In the lab, TlIO3 (R3m) shows a standard entropy of 176.6 J/(mol K) (298.15 K, evaluated thermochemical data). r2SCAN meta-GGA gives TlIO3 (R3m) a vibrational entropy at 50 K of 42.0 J/(mol K), a vibrational entropy at 100 K of 84.5 J/(mol K), a vibrational entropy at 200 K of 141.0 J/(mol K), a vibrational entropy at 298 K of 180.5 J/(mol K), a vibrational entropy at 600 K of 258.5 J/(mol K) and a vibrational entropy at 1000 K of 319.5 J/(mol K). r2SCAN+rVV10 gives Eu3AsBr3 (Pm-3m, cubic) a hull distance of 4 meV per atom, a cohesive energy of 4.14 eV per atom, a density of states at the Fermi level of 0.09 per eV per atom, an unrenormalized Sommerfeld coefficient γ_0 of 1.47 mJ/(mol K²) and a calculated density of 5.70 g cm⁻³. When CsI (Pm-3m) is measured, the linear thermal expansion coefficient is 49 10⁻⁶/K (293 K), the Grüneisen parameter is 1.94, the heat capacity is 52.6 J/(mol K) (B2, 298.15 K) and the standard entropy is 123 J/(mol K) (cubic). DFT (PBEsol) gives CsCl-type CsI (Pm-3m) an average linear thermal expansion coefficient at 300 K of 50.59 ppm/K, an average Grüneisen parameter at 300 K of 2.163, an isobaric heat capacity C_p at T = 300 K of 54.52 J/(mol K) and an entropy at 298.15 K of 123.06 J/(mol K). r2SCAN meta-GGA gives SrMg2Zn2Ge2 (R-3m, rhombohedral) a hull distance of 132 meV per atom, a cohesive energy of 2.58 eV per atom, a density of states at the Fermi level of 0.20 per eV per atom, an unrenormalized Sommerfeld coefficient γ_0 of 3.22 mJ/(mol K²) and a calculated density of 4.74 g cm⁻³. r2SCAN meta-GGA predicts that Fe2Rh3Pd3 (Pmmm, orthorhombic) has a hull distance of 59 meV per atom, a cohesive energy of 4.83 eV per atom, a density of states at the Fermi level of 0.77 per eV per atom, an unrenormalized Sommerfeld coefficient γ_0 of 14.56 mJ/(mol K²) and a calculated density of 11.01 g cm⁻³. r2SCAN meta-GGA gives Cu3Al (P63/mmc, hexagonal) a hull distance of 0.0 meV per atom, a cohesive energy of 4.02 eV per atom, a density of states at the Fermi level of 0.30 per eV per atom, an unrenormalized Sommerfeld coefficient γ_0 of 2.84 mJ/(mol K²) and a calculated density of 7.49 g cm⁻³. r2SCAN meta-GGA gives Cu9Al4 with Ni on 9 of 36 Cu sites a reaction volume change ΔV/V_0 (elements → compound) of -4.87 %, a formation enthalpy of -0.305 eV/atom and a decomposition energy (compound minus competing phases) of 0.038 eV/atom. r2SCAN meta-GGA gives Eu3Si2S8 (R-3c, rhombohedral) a hull distance of 0.0 meV per atom, a cohesive energy of 4.62 eV per atom, a density of states at the Fermi level of 0.85 per eV per atom, an unrenormalized Sommerfeld coefficient γ_0 of 26.0 mJ/(mol K²) and a calculated density of 4.14 g cm⁻³.